Simulation summary

tetragonal TaMn<sub>2</sub>Ga in P4/mmm, tetragonal, ε<sub>biax</sub> = +2.4% in the (001) plane / PBEsol+DMFT / Sommerfeld coefficient γ: 37.652 mJ/(mol K²)
NbHfBa2O6 in #225, +2% biaxial strain parallel to (111) / PBEsol+DMFT / Sommerfeld coefficient γ: 11.81 mJ/(mol K²)
orthorhombic CaCu<sub>3</sub>O<sub>4</sub> in Cmmm, orthorhombic / PBEsol+DMFT / Sommerfeld coefficient γ: 25.168 mJ/(mol K²)
rhombohedral PtNi<sub>3</sub> in R-3m, rhombohedral / PBEsol+DMFT / Sommerfeld coefficient γ: 70.72 mJ/(mol K²)
ZrV2WN2 in P21/m / PBEsol+DMFT / Sommerfeld coefficient γ: 8.172 mJ/(mol K²)
monoclinic Mn<sub>2</sub>Fe(0 0 1) surface in C2/m, monoclinic, thickness t = 11.2 Å / PBEsol+DMFT / Sommerfeld coefficient γ: 17.163 mJ/(mol K²)
orthorhombic Cr<sub>3</sub>Fe in Cmcm, orthorhombic / PBEsol+DMFT / Sommerfeld coefficient γ: 29.888 mJ/(mol K²)
tetragonal CoNi<sub>3</sub> in I4/mmm, tetragonal / PBEsol+DMFT / Sommerfeld coefficient γ: 102.80 mJ/(mol K²)
tetragonal CaPdAgPb<sub>2</sub> in I-4m2, tetragonal / PBEsol+DMFT / Sommerfeld coefficient γ: 5.430 mJ/(mol K²)
tetragonal ordered Co<sub>3</sub>Al<sub>0.5</sub>Ga<sub>0.5</sub> in P4/mmm, tetragonal, periodic 1/1 multilayer / PBEsol+DMFT / Sommerfeld coefficient γ: 56.16 mJ/(mol K²)
Ir2Ni3 in R-3m, (10-11) surface, 4.5 Å film / PBEsol+DMFT / Sommerfeld coefficient γ: 49.005 mJ/(mol K²)
orthorhombic Hf<sub>2</sub>CoN in Cmcm, orthorhombic, uniaxial [010] strain of -2.4%, laterally clamped / PBEsol+DMFT / Sommerfeld coefficient γ: 7.672 mJ/(mol K²)
orthorhombic Ta<sub>2</sub>FeIr<sub>3</sub> in Cmmm, orthorhombic, in the unit cell of V<sub>2</sub>FeIr<sub>3</sub> / PBEsol+DMFT / Sommerfeld coefficient γ: 8.934 mJ/(mol K²)
cubic cobalt diselenide (CoSe2) in Fd-3m, cubic / PBEsol+DMFT / Sommerfeld coefficient γ: 4.302 mJ/(mol K²) [experiment: CoSe2 (Pa-3): Sommerfeld coefficient = 18 mJ/(mol K²) (from the heat capacity, on a single crystal)]
monoclinic TaV<sub>2</sub>N(0 1 0) surface in C2/m, monoclinic, thickness t = 4.4 Å / PBEsol+DMFT / Sommerfeld coefficient γ: 13.516 mJ/(mol K²)
rhombohedral V<sub>3</sub>Mo<sub>3</sub>Sb<sub>2</sub> in R32, rhombohedral / PBEsol+DMFT / Sommerfeld coefficient γ: 15.856 mJ/(mol K²)
Pd2TeSe6 in P-31m / PBEsol+DMFT / Sommerfeld coefficient γ: 11.313 mJ/(mol K²)
orthorhombic Ti<sub>2</sub>FePtN in Cmmm, orthorhombic / PBEsol+DMFT / Sommerfeld coefficient γ: 22.185 mJ/(mol K²)
Au5Pd in R32 / PBEsol+DMFT / Sommerfeld coefficient γ: 4.212 mJ/(mol K²)
rhombohedral Co<sub>2</sub>NiSn<sub>2</sub> in R3m, rhombohedral / PBEsol+DMFT / Sommerfeld coefficient γ: 10.225 mJ/(mol K²)
orthorhombic CaV<sub>2</sub>O<sub>4</sub> in Cmcm, orthorhombic / PBEsol+DMFT (remark: not the ground state) / Sommerfeld coefficient γ: 36.617 mJ/(mol K²)
cubic Mo<sub>2</sub>CoGe in F-43m, cubic / PBEsol+DMFT / Sommerfeld coefficient γ: 18.888 mJ/(mol K²)
orthorhombic Ti<sub>5</sub>Sn in Cmmm, orthorhombic / PBEsol+DMFT / Sommerfeld coefficient γ: 17.238 mJ/(mol K²)
orthorhombic Hf<sub>2</sub>Mo in Cmcm, orthorhombic, +2% uniaxial deformation along [010] / PBEsol+DMFT / Sommerfeld coefficient γ: 9.474 mJ/(mol K²)